Comparing methods with experiment: Young's modulus

hcp Y (P63/mmc): calculated: PBE0 79.7 GPa; PBEsol 66.33 GPa; r²SCAN 69 GPa; PBE 63.94 GPa; BEEF-vdW 65.99 GPa | measured: 64.8 GPa (hcp); 65 GPa; 63.5 GPa (hexagonal)
zinc-blende GaAs (F-43m): calculated: PBE 99.1 GPa; r²SCAN 117 GPa; PBE0 119 GPa; SevenNet-0 (machine-learned potential) 68.85 GPa; LDA 113.9 GPa | measured: 123 GPa
L12 ScAl3: calculated: HSE06 181 GPa; PBE0 188 GPa; PET-OMAD-S (machine-learned potential) 149.1 GPa; LDA 186 GPa; r2SCAN+D3 196 GPa | measured: 166 GPa (295 K); 164.2 GPa (polycrystal, ultrasonic pulse echo)
sphalerite (ZnS): calculated: PBEsol+D3(BJ) 91.1 GPa; LDA 96.85 GPa; PET-MAD-S 1.6+D3(BJ) (machine-learned potential) 89.99 GPa | measured: 74.5 GPa (Cleartran)
AlB2-type UB2: calculated: PBEsol 514 GPa; r²SCAN 476 GPa | measured: 316.3 GPa (polycrystal, resonant ultrasound)
monoclinic CuO: calculated: r2SCAN+U 80 GPa; r2SCAN+U+rVV10 97 GPa | measured: 125 GPa (polycrystal, measured elastic data extrapolated to full density)
hexagonal Cr2N: calculated: MACE-MPA-0 (machine-learned potential) 291.4 GPa; PBE 317 GPa; HSE06 405 GPa; PBEsol 404.4 GPa; r²SCAN 391.2 GPa | measured: 313.8 GPa (hexagonal)
LaFe4Sb12 (Im-3): calculated: PBE 141 GPa; LDA 160 GPa; optB86b-vdW 146 GPa; r2SCAN+D3 161 GPa; PBEsol 155 GPa | measured: 141 GPa (skutterudite, 298 K, 99% dense)
Mg3Sb2 (P-3m1): calculated: r²SCAN 51 GPa; LDA 54.06 GPa; PBEsol 50.6 GPa; PBEsol+SOC 47.89 GPa; PBE 43.87 GPa | measured: 41 GPa (approximate value)
příbramite (CuSbSe2) (Pnma): calculated: r2SCAN+D4 63 GPa; r2SCAN+rVV10 63 GPa; r²SCAN 59 GPa | measured: 53 GPa
α-CsCl: calculated: HSE06 21.4 GPa; PBE0 21.9 GPa; PBE 19.15 GPa; PBEsol 27.27 GPa; r²SCAN 27.3 GPa | measured: 25 GPa (cubic, polycrystal, 293 K); 25.17 GPa (CsCl structure, polycrystal, 298 K, Voigt-Reuss-Hill average of single-crystal constants, from single-crystal elastic constants)
half-Heusler LaPdBi: calculated: PBE 83.2 GPa; r²SCAN 90 GPa; PBEsol 94.9 GPa; PBE0 97.1 GPa; HSE06 95.5 GPa | measured: 83 GPa (half-Heusler, polycrystal, PEM)
diamond cubic Si: calculated: PBEsol 151.6 GPa; HSE06 167 GPa; spline MEAM (force field) 119 GPa; r²SCAN 166.5 GPa; PBE0 168 GPa | measured: 162 GPa; 179 GPa; 160 GPa (300 K, nominal value)
hexagonal BN: calculated: GFN1-xTB (tight binding) 197.6 GPa; LDA 232.2 GPa; r2SCAN+D4 242 GPa; r2SCAN+rVV10 245 GPa; rev-vdW-DF2 227.8 GPa | measured: 84.83 GPa (α, ceramic, 298 K, hot-pressed, parallel to pressing direction)
rhombohedral Bi2Te3 (R-3m): calculated: LDA 61.7 GPa; PBEsol 53.3 GPa; PBE 25.2 GPa; PBE0 26.1 GPa; r²SCAN 32 GPa | measured: 32.4 GPa (single crystal, bulk, nanoindentation)
MAB phase Mn2AlB2: calculated: r²SCAN 313 GPa | measured: 243 GPa (with 9 to 12 vol% of impurity phases, at 300 K, by resonant ultrasound spectroscopy, on a polycrystal)